[SG4] Ta3Mo3Pt2 (R32): D(E) averaged from about 0.4 eV below to about 0.4 eV above EF = 1.003 states/eV per atom, highest zone-center phonon frequency of the computed cell = 276.6 cm^-1
[r2SCAN meta-GGA] ScTiNi (Pnma): D(E) averaged from about 0.4 eV below to about 0.4 eV above EF = 0.729 states/eV per atom, VRH shear modulus G = 43.18 GPa, polycrystalline Young's modulus (Hill) = 114.9 GPa, VRH Poisson's ratio = 0.330, longitudinal acoustic velocity (polycrystalline average) = 5.827 km/s, aggregate shear-wave velocity VS = 2.935 km/s
[HSE06 hybrid DFT] ordered Sn0.25Si0.75 (P3m1): D(E) averaged from about 0.4 eV below to about 0.4 eV above EF = 0.052 states/eV per atom
[r2SCAN meta-GGA] PbPd6Bi (Amm2): D(E) averaged from about 0.4 eV below to about 0.4 eV above EF = 0.425 states/eV per atom, relative energy vs. P4/mmm ordering = -0.538 meV/atom
[DFT (PBEsol)] RuFeIrSi (F-43m): D(E) averaged from about 0.4 eV below to about 0.4 eV above EF = 0.763 states/eV per atom, DOS spin polarization near EF = -46.62 %, largest on-site spin moment = 3.005 μ_B
[revTPSS] AuSnSb (P213): D(E) averaged from about 0.4 eV below to about 0.4 eV above EF = 0.428 states/eV per atom
[rVV10+SOC] MnB2 (P6/mmm), +1.2% uniaxial strain along [0001]: D(E) averaged from about 0.4 eV below to about 0.4 eV above EF = 0.285 states/eV per atom, largest on-site spin moment = 2.142 μ_B, maximum on-site orbital magnetic moment (absolute value) = 0.007 μ_B; vs experiment: unstrained MnB2 (P6/mmm): ordered moment = 2.6 μB (powder, for Mn, neutron diffraction)
[optB88-vdW] La2CoGa8 (P4/mmm), under uniaxial strain of +1% in the [100] direction: D(E) averaged from about 0.4 eV below to about 0.4 eV above EF = 0.431 states/eV per atom